C13H13N3O3 (P-1) | r²SCAN+rVV10 | hole mass (at 18° from [11−1]) 0.66 m_e | hole mass (at 2° from [1−11]) 2.4 m_e
C8H26Br6O4S4Te (P-1) | r²SCAN shifted to the HSE06 gap+SOC | refractive index at long wavelengths 1.93 | electronic permittivity 3.73 | refractive index at 589 nm 2.05 | birefringence at long wavelengths 0.035 | birefringence at 589 nm 0.042 | Abbe number 7.9
BaSr2CaSb2O (I4mm) | r²SCAN+rVV10 | energy of formation -1.82 eV per atom
tungsten(V) oxide (W2O5) (P2/m) | r²SCAN+U | elastic constant (C11) 317 GPa | elastic constant (C12) 36.3 GPa | elastic constant (C13) 187 GPa | elastic constant (C22) 778 GPa | elastic constant (C23) 45.4 GPa | elastic constant (C33) 339 GPa
Ba2ScAuO4 (P4/mmm) | r²SCAN+D3(BJ)-ATM | lowest optical phonon at the zone centre (negative if imaginary) 72.40 cm⁻¹ | mean electronic relative permittivity 4.534 | long-wavelength refractive index (mean over directions) 2.129 | birefringence (extraordinary less ordinary index) 0.131
Ge3SbTe2 (P-3m1) | r²SCAN+rVV10 | volume 25.0 Å³ per atom
InGaS2 (R3m), -0.5% uniaxial strain along [0001] | HSE06+D3(BJ) | calculated band gap 1.91 eV
In4Zr16CN12 (P6_3mc), no spin | DFT-r2SCAN | density 7.30 g/cm³ | cohesive energy 6.48 eV/atom | states at Fermi level 0.212 per eV per atom
MgAg9Al2 (P4/mmm) | DFT-r2SCAN | states at the Fermi level per eV per atom of its element (Ag 4d) 0.043 | states at the Fermi level per eV per atom of its element (Al 3p) 0.59
LaNi2In2 (C2/m) | DFT-r2SCAN | resistivity rise at 300 K 0.35 % per K | resistivity at 77 K 4.9 μΩ cm | resistivity of 8nm wire along best of three axes at 300 K 34 μΩ cm | current weighted mean free path at 300 K 6.4 nm | Drude lifetime at 300 K 12 fs | electronic thermal conductivity by Wiedemann Franz at 300 K 29 W/(m K)
SrCaCl2 (R-3m) | optB86b-vdW | density of states within about 0.2 eV of the Fermi level 0.428 states/eV per atom | mean Fermi velocity 2.626 10⁵ m/s
MgInGaHfO6 (R3) | r²SCAN+D3(BJ) | calculated band gap 3.73 eV
Ni3InC (R-3m), nitrogen incorporated on the carbon sublattice (N_{C}), 1 in 7 | DFT-PBEsol | substitution energy -0.40 eV
TiTaCo5Pt (Pmm2) | MS-B86bl | energy of formation -0.38 eV per atom
Y3Ir2PdSn3 (P-62m) | DFT-r2SCAN | nearest neighbours (Pd–Sn) 2.79 Å | nearest neighbours (Ir–Sn) 2.81 Å | nearest neighbours (Y–Ir) 3.00 Å
CaMg8Rh4 (I4/mmm) | DFT-r2SCAN | absorption of a small sphere in water (400 to 700 nm) 23 μm²/μm³ | absorption of a small sphere in water (700 to 1350 nm) 6.7 μm²/μm³
dilithium peroxide (Li2O2) (Pnma) | GW (G0W0@r²SCAN) | calculated least direct gap 7.28 eV | quasiparticle weight at valence top 0.80 | quasiparticle weight at conduction bottom 0.82 [observed: Li2O2 (P63/mmc): optical gap = 3.0 eV (powder, 295 K, UV/Vis diffuse reflectance)]
TlGdSe4 (P4/nbm) | r²SCAN+rVV10 | electron density of states mass 1.1 m_e | effective density of conduction states at 300 K 2.9e+19 per cm³ | distance to the next conduction band of its spin 0.11 eV | hole mass 0.51 m_e | hole density of states mass 1.4 m_e | effective density of valence states at 300 K 4.1e+19 per cm³
CuAl (C2/m) | DFT-r2SCAN | phonon energy below which half of the resistivity at 77 K lies 13 meV
Cs3RbCu2As2 (Pm) | vdW-DF2 | hole mass (harmonic mean over directions) 1.131 m_e
Cs3TiF7 (P4/mbm), conduction-band electrons | r²SCAN+SOC (remark: The electrons are so heavy that they may hop rather than move in bands, which the calculation assumes) | Seebeck coefficient at 600 K (doping 1e+18 per cm³) -860 μV/K | Seebeck coefficient at 600 K (doping 1e+19 per cm³) -662 μV/K | Seebeck coefficient at 600 K (doping 1e+20 per cm³) -463 μV/K | Seebeck coefficient at 600 K (doping 1e+21 per cm³) -262 μV/K
BaPbSn2O6 (Amm2) | DFT-PBEsol | bulk modulus 137 GPa
Zr2SbP (P6_3/mmc) | DFT-r2SCAN | plasma energy 2.5 eV | root mean square Fermi speed 0.44 ×10⁶ m/s | states of both spins at Fermi level 0.26 per eV per atom | electron phonon coupling lambda 0.15 | transport electron phonon coupling 0.17 | phonon energy below which half of the transport coupling lies 21 meV
GaAl3P3As (P3m1) | r²SCAN+D3(BJ) | volume 20.9 Å³ per atom
Li6NI2F (Pmmn) | r²SCAN shifted to the HSE06 gap | onset of direct absorption at 1 per μm 3.33 eV | calculated onset above band gap 0.15 eV | onset of direct absorption at 10 per μm 4.05 eV | direct absorption at 589 nm 0.00 per μm | efficiency of an ideal solar cell 0.5 μm thick by direct absorption 1.9 %
SrPdIn4 (Cmcm) | DFT-r2SCAN | rms displacement at 298 K (In, a) 0.115 Å | rms displacement at 298 K (In, b) 0.108 Å | rms displacement at 298 K (In, c) 0.125 Å
matlockite-type strontium chloride fluoride, fluorine antisite on the chlorine site (F_{Cl}) | r²SCAN with HSE06 band edges | transition level above valence band (0/-1) 7.22 eV | transition level below conduction band (0/-1) 0.15 eV
YIn3N4 (Pmn21) | DFT-r2SCAN | volume 16.2 Å³ per atom
LaFeSn3 (I4mm) | DFT-r2SCAN | colour CIELAB (L*) 79 | colour CIELAB (a*) -2 | colour CIELAB (b*) 3 | colour CIELAB (C*) 3
LaRh5P2 (Immm) | DFT-r2SCAN | shear modulus 69.2 GPa | Young's modulus 185 GPa | Poisson ratio 0.34 | density 9.45 g/cm³ | hydrostatic bulk modulus 187 GPa | universal anisotropy index 1.7
V2Mo3Ru (I4_1/amd) | DFT-r2SCAN | quadrupole coupling size (Ru) 33.3 MHz | highest NQR line (Ru) 10.0 MHz
Fr4ZnSb2 (R-3m) | PET-MAD-S 1.6+D3(BJ) (machine-learned potential) | lowest optical phonon at the zone centre (negative if imaginary) 26.74 cm⁻¹